DFT results

[HSE06 hybrid DFT] Ba2Pt3IrO12 [C2/m, monoclinic]: magnitude of the largest Ir magnetic moment within atomic spheres = 0.32 μ_B, magnitude of the largest Pt magnetic moment within atomic spheres = 0.30 μ_B, magnitude of the largest O magnetic moment within atomic spheres = 0.24 μ_B
[r2SCAN with HSE06 band edges] Mg2Er on 6H-SiC(0001) (remark: this method failed its lab check; 4f levels left out): Ec − EF at the interface = 1.92 eV, EF − Ev at the interface = 0.99 eV
[M06-SX] rock-salt ScS [Fm-3m], -2.25% uniaxial strain along [001], other dimensions held: computed bandgap energy = 0.00 eV; vs experiment: unstrained ScS (Fm-3m): band gap 0 eV (a metal, no gap)
[PBEsol+U] perovskite calcium titanate [Pnma, orthorhombic], Ta_Ti center, Ta doping level: 25%: computed HOMO-LUMO gap = 0.000 eV
[r2SCAN+U] CoMn2O5 [Cc, monoclinic]: formation energy from the elements = -1.69 eV/atom
[r2SCAN + SOC] Fe7Ni3 [C2/m, monoclinic]: anisotropy constant K = 0.56 MJ/m³, magnetocrystalline anisotropy energy = 0.040 meV per magnetic atom, anisotropy field Ba = 0.63 T, dimensionless magnetic hardness (κ) = 0.38, theoretical maximum energy product = 801 kJ/m³, total spin magnetisation (μ₀M_spin) = 2.22 T; vs experiment: Fe0.7Ni0.3 (alloy): saturation moment per atom 2.272 μB (2 K, mean moment, mainly bcc with minor fcc before annealing)
[r2SCAN+rVV10] RbBa2PuBr8 [Pmmm, orthorhombic]: hole eff. mass (a direction) = 3.2 m_0
[r2SCAN meta-GGA] Y7IrS5 [Cmc2_1, orthorhombic]: cell volume per atom = 22.5 Å³ per atom
[HSE06 + SOC] SrTe2F10 [C2/c, monoclinic], hole carriers: peak relaxation-time-normalized power factor at 300 K = 19 ×10¹⁰ W/(m K² s), peak relaxation-time-normalized power factor at 600 K = 29 ×10¹⁰ W/(m K² s), peak relaxation-time-normalized power factor at 900 K = 30 ×10¹⁰ W/(m K² s)
[r2SCAN meta-GGA] Na2CrV2Se6 [C2/m, monoclinic]: magnetization = 0.29 T, spin polarization at the Fermi level = 95 %
[r2SCAN meta-GGA] Yb2Cu(BO3)2 [C2/m, monoclinic]: computed bandgap energy = 0.00 eV
[BLYP] CaPtAl [P-62m, hexagonal]: DOS near EF (about ±0.2 eV) = 0.462 states/eV per atom
[r2SCAN shifted to the HSE06 gap] PdAuTeO6 [C2/c, monoclinic]: computed offset of the absorption onset above the band gap = 0.21 eV, lowest photon energy with direct absorption coefficient α_dir ≥ 10 μm⁻¹ = 1.60 eV, ideal solar cell efficiency for a 0.5 μm thick absorber with direct absorption only = 27.1 %
[r2SCAN meta-GGA] ZrFe6Ge6 [P6/mmm, hexagonal] (remark: metallic, and in good metals electrons carry most of the heat): κe at 300 K (Wiedemann–Franz, PBEsol) = 5.6 W/(m K), B/G = 1.61, longitudinal speed of sound = 5.77 km/s, vt = 3.36 km/s, mean acoustic wave velocity = 3.73 km/s, T_Debye = 462 K, amorphous limit of the lattice thermal conductivity = 1.2 W/(m K)
[r2SCAN + SOC] C7H13BCl3NTi [P2_1, monoclinic]: spin-splitting energy ΔE (VB) = 1 meV, CB spin splitting = 2 meV
[r2SCAN meta-GGA] AlTi3N4 [Pm-3m, cubic], (210) surface plane, terminated by a half-occupied layer of Ti2N2 over AlTiN2: surface energy γ̄ (mean of top and bottom surfaces) = 2.14 J/m², mean direction-averaged surface stress (tensile positive) = 2.2 N/m
[r2SCAN meta-GGA] BaHf4N6 [Cmcm, orthorhombic]: B/G = 1.75, longitudinal speed of sound = 5.71 km/s, vt = 3.25 km/s, mean acoustic wave velocity = 3.62 km/s, T_Debye = 452 K, amorphous limit of the lattice thermal conductivity = 1.2 W/(m K)
[r2SCAN + SOC] LiV4OF11 [P1, triclinic]: total spin magnetisation (μ₀M_spin) = 0.46 T
[PBEsol+DMFT] MnRu2In3 [P4/mmm, tetragonal]: max. long-lived d moment (PM state) = 3.266 μ_B, max. d-shell μ_inst = 3.450 μ_B
[HSE06 hybrid DFT] GdI2Cl [C2/m, monoclinic]: computed bandgap energy = 3.75 eV
[rev-vdW-DF2] HgC4F6 [P-1, triclinic]: cell volume per atom = 14.6 Å³ per atom; vs experiment: volume 13.73 Å³/atom (110 K, diffraction)
[r2SCAN+rVV10] Bi2S3(100) with a Ga2AsP(100) [zincblende (110)] overlayer: interface separation energy = 0.50 J/m², closest atomic contact across the interface = 2.44 Å, interface dipole potential = 0.63 eV
[mBEEF] Sn3Si3C4Ge2 [P3m1]: DOS near EF (about ±0.4 eV) = 0.123 states/eV per atom
[r2SCAN+rVV10 shifted to the HSE06 gap] Sb2Te2S [R-3m, rhombohedral]: real part of the refractive index at 589 nm with the electric field perpendicular to c = 5.80, refractive index along the c axis at 589 nm = 5.93